First-principles data

When YTaS4 in C2/c is calculated with r²SCAN+rVV10, the shear modulus of elasticity is 18.7 GPa, the E-modulus is 45.7 GPa, the Poisson's coefficient ν is 0.22, the ρ_calc is 4.61 g/cc, the K is 12.7 GPa and the universal anisotropic index is 5.6.
When Pnma MoO3(100) on Fddd Sc2Se3(001) is calculated with r²SCAN+rVV10 with HSE06 band edges, the VBM of MoO3 relative to Sc2Se3 is -2.87 eV and the CBM of MoO3 relative to Sc2Se3 is -0.911 eV.
When CoNi3Pd2 in P3m1 is calculated with DFT (PBEsol), the C13 is 131.8 GPa, the C33 is 371.4 GPa, the C44 is 70.62 GPa, the max. atomic spin moment ms is 1.808 μB, the νH is 0.319 and the longitudinal wave speed cL in a polycrystal is 5.698 km/s.
When C3 Hf4 O1 in No. 166 is calculated with DFT (PBEsol), the DOS within ~0.2 eV of EF is 0.272 states/eV per atom.
When Ca1 Ir1 Ni1 P2 in No. 119 is calculated with DFT (r2SCAN), the absorption cross section per particle volume (C_abs/V) for a small sphere immersed in water, 400 to 700 nm is 17 μm²/μm³ and the absorption cross section per particle volume (C_abs/V) for a small sphere immersed in water, 700 to 1350 nm is 7.1 μm²/μm³.
We ran vdW-DF2 on Rb2Cu2TiS4 in P42/mcm and found that its ΔHf is -1.2 eV per atom.
We ran DFT (PBEsol) on Nb3 W1(110) in No. 225 and found that its surface energy per unit area is 2.6 J m⁻².
When Au2 Ca8 Pd1 in No. 12 is calculated with DFT (r2SCAN), the absorptive part of the interband relative permittivity at 0.5 eV is 73, the absorptive part of the interband relative permittivity at 0.75 eV is 48, the absorptive part of the interband relative permittivity at 1 eV is 29, the absorptive part of the interband relative permittivity at 1.25 eV is 20, the absorptive part of the interband relative permittivity at 1.5 eV is 15 and the absorptive part of the interband relative permittivity at 2 eV is 7.0.
When Fe5 Sb4 Ta4 in No. 215 is calculated with DFT (r2SCAN), the largest local moment is 1.93 μB, the Js is 0.11 T and the E(lowest non-FM order) − E(FM) is 35 meV per magnetic atom.
When Cl6 Cu1 Na1 Tl1 in No. 5 is calculated with r²SCAN+U+rVV10, the barycentre of the filled part of the Cl 3p band referenced to the valence band edge Ev is -1.54 eV.
When orthorhombic perovskite NdGaO3 is calculated with MS2, the vL is 6.24 km/s, the S-wave velocity VS is 3.34 km/s and the θD is 490 K. When it is measured, the Debye temperature is 514.2 K (77 K, from elastic constants, ultrasonic elastic constants).
We ran r²SCAN+rVV10 on Cd1 Cl6 In2 Mg1 in No. 99 and found that its E_hull is 44 meV/atom, its E_coh is 3.09 eV per atom and its ρ_calc is 3.71 g/cc.
We ran BEEF-vdW on D019 Ti3Sn in No. 194 and found that its average volume per atom is 18 Å³/atom.
When Cs3 Nb1 Po1 S3 in No. 160 is calculated with r²SCAN + spin-orbit coupling, the spin splitting of the valence band is 18 meV, the linear-in-k valence-band spin-splitting parameter is 0.10 eV Å and the conduction-band spin splitting is 1 meV.
When Ge3 Ni1 in No. 204 is calculated with DFT (PBEsol), the ΔHf is 0.0 eV per atom.
We ran r²SCAN + spin-orbit coupling on Al1 Mg1 Mn1 S4 in No. 74 and found that its magnetization due to electron spin is 0.35 T.